Computed values

compound & space group & case & functional & result & measured \\
\hline
2H-WSe2 & P63/mmc & at 1.5 GPa & rev-vdW-DF2 & lowest zone-centre optic mode frequency (negative when imaginary) 27.12 cm^-1; isotropic average of the lattice thermal conductivity tensor at 300 K 36.17 W/m-K; lattice thermal conductivity perpendicular to the c axis at 300 K 51.88 W/m-K; phonon thermal conductivity along the c-axis at 300 K 4.741 W/m-K; lattice thermal conductivity (κxx + κyy + κzz)/3 at 300 K with one isotope per element 39.03 W/m-K & WSe2 (P63/mmc) at ambient pressure: thermal conductivity 2.45 W/(m K) (along c, 295 K, time-domain thermoreflectance), thermal conductivity 40 W/(m K) (in the basal plane, 295 K, time-domain thermoreflectance) \\
A15 V₃Ir & - & -1.5% uniaxial strain along [001] & r²SCAN & lowest zone-centre optic mode frequency (negative when imaginary) 138.9 cm^-1 & - \\
VGa & Cmcm & on the lattice of TaGa & r²SCAN & lowest zone-centre optic mode frequency (negative when imaginary) 36.30 cm^-1 & - \\
Sc5In3N8 & Immm & - & PET-OMAD-S (machine-learned potential) & lowest zone-centre optic mode frequency (negative when imaginary) 116.5 cm^-1 & - \\
Cd₂GaAl & C2/m & - & PBEsol & lowest zone-centre optic mode frequency (negative when imaginary) 34.88 cm^-1 & - \\
AgRh₂Si & P4/mmm & - & PBEsol & lowest zone-centre optic mode frequency (negative when imaginary) 99.66 cm^-1; phonon contribution to the basal-plane electrical resistivity at 300 K 7.303 micro-ohm cm; e-ph resistivity at 300 K (I ∥ c) 12.80 micro-ohm cm; electron-phonon mass enhancement parameter λ 0.237; electron mean free path at 300 K 15.55 nm & - \\
ScZn₂ & P6/mmm & -3% biaxial strain in the (0001) plane & LDA & lowest zone-centre optic mode frequency (negative when imaginary) 109.3 cm^-1 & - \\
Ga2PbBr6 & R3 & - & SevenNet-0+D3(BJ) (machine-learned potential) & lowest zone-centre optic mode frequency (negative when imaginary) 22.71 cm^-1 & - \\
BaSr₂Cd₂O₅ & C2/m & - & HSE06 & lowest zone-centre optic mode frequency (negative when imaginary) -70.77 cm^-1 & - \\
YPdP & P6₃/mmc & on the lattice of LaPdP & PET-OMat-S (machine-learned potential) & lowest zone-centre optic mode frequency (negative when imaginary) 68.32 cm^-1 & - \\
TaW₂N₃ & P4/mmm & - & HSE06 & lowest zone-centre optic mode frequency (negative when imaginary) 114.2 cm^-1 & - \\
HfTa₂Mo₃C₆ & P4/mmm & - & PBEsol & lowest zone-centre optic mode frequency (negative when imaginary) 83.28 cm^-1 & - \\
YRuIr & Imma & +3% biaxial strain in the (001) plane & r²SCAN & lowest zone-centre optic mode frequency (negative when imaginary) -37.44 cm^-1 & - \\
GdRu₂ & Fd3̄m & on the lattice of GdFe2 & PBEsol & lowest zone-centre optic mode frequency (negative when imaginary) 100.8 cm^-1 & - \\
ZrCo₄Sn & F4̄3m & - & PBEsol & lowest zone-centre optic mode frequency (negative when imaginary) 95.14 cm^-1 & - \\
ZrSi2CGe2 & Imm2 & -3% biaxial strain in the (100) plane & PBEsol & lowest zone-centre optic mode frequency (negative when imaginary) 11.62 cm^-1 & - \\